| Compound | Space group | Case | Method | Cell volume per atom [A^3/atom] | lab value |
|---|---|---|---|---|---|
| Mg4Pt2SnGe | P-6m2 | - | DFT-PBEsol | 18.5 | - |
| HfTiPd2Ni2Al2 | Pmn21 | +2% biaxial strain in the (001) plane | DFT-PBEsol | 14.5 | - |
| PbCl2 | Fm-3m | - | PET-OMat-S (machine-learned potential) | 29.4 | PbCl2 (Pnma): volume 25.91 Å³/atom (diffraction) |
| BiCuF6 | C2/m | - | r2SCAN+U+rVV10 | 12.2 | - |
| Ru3Co3Ni | I4mm | - | DFT-PBEsol | 11.7 | - |
| La5Ru3Al2 | I213 | - | DFT-r2SCAN | 24.6 | - |
| LaCoAl2 | Cmcm | - | DFT-r2SCAN | 19.0 | - |
| Sr2MoO4 | I4/mmm | - | DFT-HSE06 | 14.2 | - |
| AlB2-type YB2 | P6/mmm | - | revPBE+D3 | 11.7 | volume 11.98 Å³/atom (diffraction) |
| Zr2WSe7 | P21/m | - | r2SCAN+rVV10 | 24.5 | - |
| K2ZrS3 | Cmcm | - | r2SCAN+rVV10 | 28.4 | - |
| BaAl4 | I4/mmm | (001) plane strained biaxially by -0.75% | PET-OMAD-S (machine-learned potential) | 22.7 | - |